DFT results

compound, symmetry, theory, result, expt.
TaNbVO₆, P3̄1c, r²SCAN+U, TN 14 K; magnetic ordering temperature in the mean-field approximation 23 K; Weiss constant θ -58 K; energy width of the spin-wave spectrum 6.8 meV; maximum magnon velocity 4.3 km/s; magnon velocity (minimum) 1.7 km/s, -
NiSnTeO₆, P3̄1c, r²SCAN+U, TN 15 K; magnetic ordering temperature in the mean-field approximation 21 K; Weiss constant θ -20 K, -
Ca3Fe2W2O12, R3m, r2SCAN, TN 84 K; magnetic ordering temperature in the mean-field approximation 116 K; Weiss constant θ -214 K; energy width of the spin-wave spectrum 17 meV; maximum magnon velocity 12 km/s; magnon velocity (minimum) 8.1 km/s, -
TaMnP, Pnma, r2SCAN, TN 721 K; magnetic ordering temperature in the mean-field approximation 1010 K; energy width of the spin-wave spectrum 323 meV; maximum magnon velocity 62 km/s, "Néel temperature 242 K (by electrical resistivity, the higher of two crystals, the other at 225 K)"
TlAg2MoCl8, P-1, r²SCAN+U+rVV10, TN 9.2 K; magnetic ordering temperature in the mean-field approximation 14 K; Weiss constant θ -11 K; energy width of the spin-wave spectrum 2.7 meV; maximum magnon velocity 1.8 km/s; magnon velocity (minimum) 0.65 km/s, -
La₂ScIn₂, P4/mbm, r2SCAN, TN 27 K; magnetic ordering temperature in the mean-field approximation 42 K; Weiss constant θ 26 K; energy width of the spin-wave spectrum 54 meV, -